When ilmenite-type magnesium metagermanate (MgGeO3) (pressurized to 12 GPa) is calculated with PBEsol, the lowest Γ-point phonon frequency excluding acoustic modes (imaginary reported as negative) is 210.4 cm⁻¹, the isotropically averaged linear thermal expansion coefficient (TEC) at room temperature is 5.251 ppm/°C, the Grüneisen coefficient at a temperature of 300 K is 1.170, the CP(T = 300 K) is 85.80 J/(mol K) and the S(298.15 K) is 64.80 J/(mol K). In experiments on MgGeO3 (R-3) at ambient pressure, the linear thermal expansion coefficient is 7.77 10⁻⁶/K (333 K, X-ray powder diffraction). In experiments on MgGeO3 (phase not stated) at ambient pressure, the standard entropy is 70.5 J/(mol K) (298 K).

When GaInN2 in No. 115 is calculated with PBEsol, the lowest Γ-point phonon frequency excluding acoustic modes (imaginary reported as negative) is 146.0 cm⁻¹, the isotropically averaged linear thermal expansion coefficient (TEC) at room temperature is 4.052 ppm/°C, the Grüneisen coefficient at a temperature of 300 K is 0.817, the CP(T = 300 K) is 75.52 J/(mol K) and the S(298.15 K) is 79.24 J/(mol K).

When defect chalcopyrite cadmium gallium selenide (CdGa2Se4) is calculated with PET-OMAD-S (machine-learned potential), the lowest Γ-point phonon frequency excluding acoustic modes (imaginary reported as negative) is 63.38 cm⁻¹, the isotropically averaged linear thermal expansion coefficient (TEC) at room temperature is 9.127 ppm/°C, the Grüneisen coefficient at a temperature of 300 K is 0.615, the CP(T = 300 K) is 166.88 J/(mol K) and the S(298.15 K) is 268.87 J/(mol K). In the lab, CdGa2Se4 (I-4) shows a linear thermal expansion coefficient of 14 10⁻⁶/K (along a, 300 to 873 K).

When Hf2PdGe2 in I4/mmm (element: Ge) is calculated with PBEsol, harmonic, the top-to-bottom frequency ratio of the lowest-lying gap in the PBEsol phonon spectrum (1 when there is no gap) is 1, the harmonic ZPVE at the GGA-PBEsol level is 23.9 meV atom⁻¹, the S_vib (298 K, PBEsol) is 206.5 J/(mol K), the Ge-projected mean phonon frequency from PBEsol is 191 cm⁻¹, the mean force constant of Ge (PBEsol) is 177 N/m and the PBEsol rms displacement of Ge along one axis at 0 K is 0.0382 angstrom.

We ran PET-OMAD-S (machine-learned potential) on titanium monoxide (TiO) in No. 194 and found that its lowest Γ-point phonon frequency excluding acoustic modes (imaginary reported as negative) is 236.1 cm⁻¹, its isotropically averaged linear thermal expansion coefficient (TEC) at room temperature is 9.580 ppm/°C, its basal-plane linear expansion coefficient α⊥ at room temperature is 15.66 ppm/°C, its linear thermal expansivity along c at room temperature is -2.588 ppm/°C, its Grüneisen coefficient at a temperature of 300 K is 1.926 and its CP(T = 300 K) is 39.78 J/(mol K). Experiment gives TiO (NaCl type, Fm-3m) a linear thermal expansion coefficient of 12.3 10⁻⁶/K. Experiment gives TiO (halite type, Fm-3m) a linear thermal expansion coefficient of 9.19 10⁻⁶/K. Experiment gives TiO (phase not stated) a linear thermal expansion coefficient of 7.6 10⁻⁶/K and a heat capacity of 39.96 J/(mol K) (298 K).

We ran PET-OMAD-S (machine-learned potential) on AlB2-type YB2 in P6/mmm and found that its isotropically averaged linear thermal expansion coefficient (TEC) at room temperature is 7.397 ppm/°C, its Grüneisen coefficient at a temperature of 300 K is 1.349, its CP(T = 300 K) is 54.54 J/(mol K) and its S(298.15 K) is 45.69 J/(mol K). In the lab, it shows a linear thermal expansion coefficient of 9.4 10⁻⁶/K (along a, 300 to 900 K).

We ran PBEsol on zinc-blende BP in F-43m (at 5 GPa) and found that its isotropically averaged linear thermal expansion coefficient (TEC) at room temperature is 2.401 ppm/°C, its Grüneisen coefficient at a temperature of 300 K is 0.640, its CP(T = 300 K) is 28.66 J/(mol K) and its S(298.15 K) is 19.430 J/(mol K). As measured, BP (F-43m) at ambient pressure has a linear thermal expansion coefficient of 3.6 10⁻⁶/K (300 K). As measured, BP (cubic, F-43m) at ambient pressure has a heat capacity of 29.6 J/(mol K). As measured, BP (zincblende, F-43m) at ambient pressure has a standard entropy of 26.8 J/(mol K) (298.15 K).

When Ba2NCl in No. 166 is calculated with PBEsol, the lowest Γ-point phonon frequency excluding acoustic modes (imaginary reported as negative) is 67.28 cm⁻¹, the isotropically averaged linear thermal expansion coefficient (TEC) at room temperature is 16.18 ppm/°C, the basal-plane linear expansion coefficient α⊥ at room temperature is 16.39 ppm/°C, the linear thermal expansivity along c at room temperature is 15.76 ppm/°C, the Grüneisen coefficient at a temperature of 300 K is 1.516 and the CP(T = 300 K) is 97.52 J/(mol K).

When Na4I3Br in Pm-3m is calculated with PBEsol, the isotropically averaged linear thermal expansion coefficient (TEC) at room temperature is 49.43 ppm/°C, the Grüneisen coefficient at a temperature of 300 K is 2.040, the CP(T = 300 K) is 213.36 J/(mol K) and the S(298.15 K) is 390.16 J/(mol K).

We ran PBEsol, harmonic on Cs3LaF6 in No. 148 and found that its top-to-bottom frequency ratio of the lowest-lying gap in the PBEsol phonon spectrum (1 when there is no gap) is 1.57, its harmonic ZPVE at the GGA-PBEsol level is 26.0 meV atom⁻¹, its S_vib (298 K, PBEsol) is 434 J/(mol K) and its PBEsol harmonic phonon heat capacity CV at 298 K is 236 J/(mol K).

When Ca2SeS in No. 123 is calculated with PBEsol, the isotropically averaged linear thermal expansion coefficient (TEC) at room temperature is 14.46 ppm/°C, the Grüneisen coefficient at a temperature of 300 K is 1.503, the CP(T = 300 K) is 95.60 J/(mol K) and the S(298.15 K) is 126.32 J/(mol K).

We ran PET-OMAD-S (machine-learned potential) on AlB2-type vanadium diboride (VB2) (pressurized to 10 GPa) and found that its lowest Γ-point phonon frequency excluding acoustic modes (imaginary reported as negative) is 490.3 cm⁻¹, its isotropically averaged linear thermal expansion coefficient (TEC) at room temperature is 5.074 ppm/°C, its basal-plane linear expansion coefficient α⊥ at room temperature is 6.058 ppm/°C, its linear thermal expansivity along c at room temperature is 3.107 ppm/°C, its Grüneisen coefficient at a temperature of 300 K is 1.333 and its CP(T = 300 K) is 44.04 J/(mol K). Measurements on VB2 (P6/mmm) at ambient pressure find a linear thermal expansion coefficient of 4.7 10⁻⁶/K (in the basal plane, 300 K, high-temperature X-ray powder diffraction), a linear thermal expansion coefficient of 7.6 10⁻⁶/K (300 to 1300 K) and a heat capacity of 46.98 J/(mol K) (298 K). Measurements on VB2 (hexagonal, P6/mmm) at ambient pressure find a linear thermal expansion coefficient of 7.56 10⁻⁶/K.

When YNi2Si2 in I4/mmm is calculated with PBEsol, the lowest Γ-point phonon frequency excluding acoustic modes (imaginary reported as negative) is 139.6 cm⁻¹, the isotropically averaged linear thermal expansion coefficient (TEC) at room temperature is 9.729 ppm/°C, the Grüneisen coefficient at a temperature of 300 K is 1.680, the CP(T = 300 K) is 114.35 J/(mol K) and the S(298.15 K) is 133.10 J/(mol K).

We ran a learned potential, harmonic, on a structure that the potential relaxed and DFT didn't on Zr8H9 in No. 216 and found that its edge ratio ν_high/ν_low of the lowest-lying vibrational band gap predicted by an ML potential (1 for a gapless spectrum) is 4.91, its MLIP zero-point energy E_ZPE is 127.9 meV atom⁻¹ and its vibrational entropy at 298 K by a learned potential is 313 J/(mol K).

When AgAl3 in No. 123 is calculated with PBEsol, the S(298.15 K) is 126.96 J/(mol K).

We ran PET-OMAD-S (machine-learned potential) on BeZn3S4 in No. 215 and found that its isotropically averaged linear thermal expansion coefficient (TEC) at room temperature is 6.280 ppm/°C, its Grüneisen coefficient at a temperature of 300 K is 0.754, its CP(T = 300 K) is 172.96 J/(mol K) and its S(298.15 K) is 205.28 J/(mol K).

We ran r²SCAN+D4, harmonic, at constant volume on Ti(SCN)2Cl2 in P-1 and found that its constant-volume heat capacity at 298 K (r2SCAN, harmonic approximation) is 171.9 J/(mol K).

When Th2Pd3Ge4 in No. 38 is calculated with PBEsol, quasi-harmonic to first order, at constant pressure, with the electrons' part, if any, the isobaric heat capacity Cp at room temperature (PBEsol) is 223.2 J/(mol K).

When AlB2-type TaB2 in P6/mmm is calculated with PBEsol, the isotropically averaged linear thermal expansion coefficient (TEC) at room temperature is 6.333 ppm/°C, the Grüneisen coefficient at a temperature of 300 K is 1.981, the CP(T = 300 K) is 50.58 J/(mol K) and the S(298.15 K) is 48.39 J/(mol K). Experiment gives it a linear thermal expansion coefficient of 8.2 10⁻⁶/K, a heat capacity of 48.12 J/(mol K) (AlB2 type) and a standard entropy of 44.4 J/(mol K) (298 K).

We ran a learned potential, quasi-harmonic to first order, at constant pressure, on a structure that the potential relaxed and DFT didn't on Rb5Mn6F17 in No. 71 and found that its heat capacity at constant pressure at 300 K by a learned potential is 644 J/(mol K).

When RbPb2ClF4 in No. 123 is calculated with PBEsol, harmonic, the top-to-bottom frequency ratio of the lowest-lying gap in the PBEsol phonon spectrum (1 when there is no gap) is 1, the harmonic ZPVE at the GGA-PBEsol level is 28.9 meV atom⁻¹ and the S_vib (298 K, PBEsol) is 304.8 J/(mol K).

We ran PBEsol, quasi-harmonic to first order, at constant pressure, with the electrons' part, if any on Dy3Hg3Sn2 in Cmcm and found that its isobaric heat capacity Cp at room temperature (PBEsol) is 205.6 J/(mol K).

When Tb3Pd4In in No. 229 is calculated with a learned potential, quasi-harmonic to first order, at constant pressure, on a structure that the potential relaxed and DFT didn't, the heat capacity at constant pressure at 300 K by a learned potential is 203.2 J/(mol K).

We ran PBE on B1 potassium bromide (KBr) (pressurized to 3 GPa) and found that its CP(T = 300 K) is 49.86 J/(mol K) and its S(298.15 K) is 88.32 J/(mol K). In experiments on KBr (Fm-3m) at ambient pressure, the heat capacity is 52.4 J/(mol K) (300 K) and the standard entropy is 95.94 J/(mol K) (single crystal, 298.15 K, adiabatic calorimetry).